r²SCAN+rVV10 gives Fm-3m HoS(100) on I4/mmm K2UO4(001) (remark: this method failed a lab check: work of separation) a work of separation of 0.78 J/m².
DFT-r2SCAN predicts that Nb$_3$PTe$_3$ in #176 has an unscreened plasma frequency of 1.84 eV, a v$_F$,rms of 2.68 ×10⁵ m/s, a figure of merit ρ$_{0λ}$ of 43.4 ×10⁻¹⁶ Ω m², an ω$_p$,min of 1.43 eV, a largest principal plasma frequency of 2.45 eV and a ρλ product along the best axis of 26.1 ×10⁻¹⁶ Ω m².
DFT-r2SCAN gives Ti3Au2In in P4/mmm a heat of formation of -0.4 eV/atom.
DFT-r2SCAN predicts that MgAl$_2$TiO$_6$ in #14 has a magnetic moment of 0.0 μ_B/atom.
DFT-r2SCAN gives copper dissolved at low concentration in Ti$_5$NiSb$_3$ in #193 (remark: it replaces Ni; with a chemical potential of -0.71 eV for the replaced atom) a solution energy E$_{sol}$ (elemental solute reference) of -0.43 eV.
r²SCAN+rVV10 gives La$_4$SnP$_2$ in #122 a V/N of 29 Å3/atom.
r²SCAN+U+rVV10 predicts that NaPbCu$_2$Br$_6$ in #15 has a V/N of 29 Å3/atom.
DFT-r2SCAN predicts that KSc$_3$Se$_4$ in #166 has a bulk modulus K of 60 GPa.
DFT-r2SCAN predicts that the ZrTiZnN (150) surface in #63 has a work function of 3.6 eV.
DFT-r2SCAN gives monticellite (CaMgSiO$_4$) an ε$_∞$ of 2.75, a lattice contribution to the permittivity ε$_{latt}$ of 4.50, a n of 1.66, an optical birefringence of 0.004, a reflectance R (hν < E$_g$) of 0.061 and an α$_{el}$ of 7.48 Å³ per formula unit. Measurements on CaMgSiO4 (Pnma) find a refractive index of 1.65 (monticellite, at 589 nm, single listed value) and a size of the birefringence of 0.02 (monticellite, single crystal, at 589 nm).
r²SCAN+rVV10 predicts that Sr2CaAsN in Imma has a heat of formation of -1.2 eV/atom.
TM predicts that Cr$_6$PdGa in #200 has a DOS within ~0.2 eV of E$_F$ of 0.872 states/eV per atom.
DFT-r2SCAN predicts that Hf$_6$NiRu$_5$ in #71 has a magnetic moment of 0.0 μ_B/atom.
DFT-r2SCAN predicts that Gd$_5$Pd$_2$O$_{12}$ in #12 has a local magnetic moment on Pd of -0.09 μB.
DFT-r2SCAN predicts that La2RuInC in P4/mmm has an avg. Bader charge (La) of 1.44 e, an avg. Bader charge (Ru) of -0.48 e, an avg. Bader charge (In) of -0.99 e and an avg. Bader charge (C) of -1.41 e.
DFT-r2SCAN predicts that the Cs$_3$GeTe$_3$ (11$\bar{1}$) surface in #15 (remark: may be polar) has a surface energy σ of 0.2 J/m².
DFT-r2SCAN predicts that CrN in #109 has a percentage of solar radiation absorbed by an opaque slab of 46 %, a luminous transmittance T$_{lum}$ for a 10 nm thin film of 23 % and an average interband ε₂ between 800 and 2500 nm of 44.
r²SCAN+rVV10 with HSE06 band edges predicts that V$_{\mathrm{Zn}}$ in HgZn$_2$Se$_3$ in #9 (4a site (0.0, 0.25, 0.51), most favorable growth conditions for the defect) has a formation energy in the +2 charge state with the Fermi level at the valence band maximum of 1.51 eV, a formation energy in the +1 charge state with the Fermi level at the valence band maximum of 2.49 eV, a formation energy in the 0 charge state with the Fermi level at the valence band maximum of 1.76 eV and a formation energy in the -2 charge state with the Fermi level at the valence band maximum of 2.56 eV.
r²SCAN+rVV10 gives CuPSe3 in C2/m a heat of formation of -0.1 eV/atom.
DFT-r2SCAN predicts that La$_3$Ga in #11 has a lanthanum 5d occupation number per atom of 2.3, a barycentre of the filled part of the La 5d band referenced to the Fermi energy of -1.18 eV, a lanthanum 4f occupation number per atom of 0.1, a barycentre of the filled part of the La 4f band referenced to the Fermi energy of -0.79 eV, a gallium 4s occupation number per atom of 1.2 and a barycentre of the filled part of the Ga 4s band referenced to the Fermi energy of -5.84 eV.
r²SCAN+U gives ZnCoP$_2$O$_7$ in #14 a heat of formation of -2.2 eV/atom.
DFT-r2SCAN gives Ag$_2$Zn$_3$Al$_7$ in #10 an optical reflectivity R at 450 nm of 84 %, an optical reflectivity R at 550 nm of 84 %, an optical reflectivity R at 633 nm of 83 % and an optical reflectivity R at 650 nm of 83 %.
DFT-r2SCAN gives CaTi$_2$SnO$_6$ in #38 a r2SCAN phonon thermal conductivity in the a direction at 300 K from Boltzmann transport theory of 6.79 W/m-K, a lattice thermal conductivity along the b axis at 300 K (BTE, r2SCAN) of 5.46 W/m-K, a c-axis κ$_{lat}$ at 300 K from first-principles Boltzmann transport (r²SCAN) of 3.37 W/m-K, a phonon MFP at 50% of cumulative κ$_L$ at 300 K from the Boltzmann transport equation with r2SCAN of 21.5 nm, a κ$_L$ (avg., isotopically pure, 300 K, r2SCAN-BTE) of 5.26 W/m-K and a four-phonon (4ph) share of scattering among the phonons responsible for heat transport at 300 K from the Peierls–Boltzmann equation in r2SCAN of 5.4 %.
DFT-r2SCAN predicts that Li$_2$HoIO$_6$ in #148 has a heat of formation of -1.9 eV/atom.
DFT-r2SCAN predicts that Mo3GeSi5 in I4mm (-1% biaxial strain in the (110) plane) has a DOS within ~0.2 eV of E$_F$ of 0.071 states/eV per atom, a strain energy of 4.828 meV per atom and a mean biaxial stress (tension positive) of -5.756 GPa.
DFT-HSE06 gives Sr$_2$TlTaO$_6$ in #225 a V/N of 14 Å3/atom.
DFT-r2SCAN predicts that Ca$_2$Mg$_2$Pd$_{15}$ in #166 has an unscreened intraband plasma energy of 3.39 eV, a lowest of the three principal unscreened plasma energies of 3.33 eV, a lowest plasmon energy of 7.82 eV, a −ε$_1$/ε$_2$ at 633 nm of 0.48, a percentage of solar radiation absorbed by an opaque slab of 35 % and a luminous transmittance T$_{lum}$ for a 10 nm thin film of 30 %.
DFT-r2SCAN predicts that TaGe2 in P6222 has a V$_{zz}$ at the Ta nucleus of 5.16 ×10²¹ V/m², a η$_Q$(Ta) of 0.64, a size of the Ta NMR quadrupolar coupling C$_Q$ of 396 MHz, a highest Ta NQR frequency of 81.1 MHz, a V$_{zz}$ at the Ge nucleus of -9.37 ×10²¹ V/m² and a η$_Q$(Ge) of 0.63.
vdW-DF2 gives PdPb2 in I4/mcm a longitudinal sound velocity of 2.36 km/s, a transverse sound velocity v$_t$ of 0.894 km/s and a T$_{Debye}$ of 98.7 K. In experiments on it, the Debye temperature is 147 K (single crystal, calorimetric, normal-state low-temperature specific heat).
SevenNet-0 (machine-learned potential) predicts that TiNbAu in #129 has a V/N of 18 Å3/atom.
r²SCAN+rVV10 predicts that HgAuF$_5$ in #2 has a calculated minimum direct band gap with spin-orbit coupling of 2.07 eV.
LAK gives Ca$_4$Pd in #221 a V/N of 38 Å3/atom.